Simulation summary

Crystal  Symmetry  Case  experiment  Method  Remark  Result
Fe6 Ge1 Ir1  P4/mmm  -  -  r²SCAN  -  states at the Fermi level 0.62 per eV per atom
P1 S4 Sc1  P21/c  -  -  r2SCAN+rVV10  -  electron mass (along b) 1.6 m_e; electron mass (at 3° from c) 1.7 m_e; electron mass (at 3° from the normal to the bc plane) 9.5 m_e
Br2 Cd1 Se6  C2/m  -  -  r2SCAN+rVV10  -  exfoliation energy 19.9 meV/Å²; exfoliation energy 83 meV/atom; layer ionisation energy 5.76 eV; layer electron affinity 4.22 eV
Al1 O4 W1  C2/m  ε_biax = +0.5% in the (010) plane  unstrained Al1 O4 W1 (C2/m): volume 9.78 Å³/atom (diffraction)  PBEsol  -  volume 10.0 Å³ per atom
Hf1 N4 Zr5  R-3m  -  -  r²SCAN  -  magnetic moment 0.00 μB per atom
Ga1 Nb8  Fmmm  -  -  r²SCAN  -  states at the Fermi level per eV per atom of its element (Nb 4d) 0.83; states at the Fermi level per eV per atom of its element (Ga 4s) 0.035; states at the Fermi level per eV per atom of its element (Ga 4p) 0.26
Au1 Ga1 Mg3  C2/m  -  -  r²SCAN  -  interband ε2 (0.5 eV) 131; interband ε2 (0.75 eV) 68; interband ε2 (1 eV) 42; interband ε2 (1.25 eV) 29; interband ε2 (1.5 eV) 23; interband ε2 (2 eV) 21
antiperovskite Rb3AuO  -  -  -  r2SCAN with spin–orbit coupling  The undoped crystal's own electrons and holes change the coefficient by 10 μV/K or more up to 10¹⁹ per cm³ at 300 K, up to 10²⁰ at 600 K and up to 10²¹ at 900 K, and the second set's often at heavier doping and lower temperature too. Those values, of which some even have their sign reversed, hang on the gap, and on giving electrons and holes the same relaxation time. r2SCAN usually makes a gap too narrow. HSE06 gives these bands a gap of 0.94 eV  undoped Seebeck coefficient with scattering by density of states (300 K) -348 μV/K; undoped Seebeck coefficient with scattering by density of states (600 K) -196 μV/K; undoped Seebeck coefficient with scattering by density of states (900 K) -150 μV/K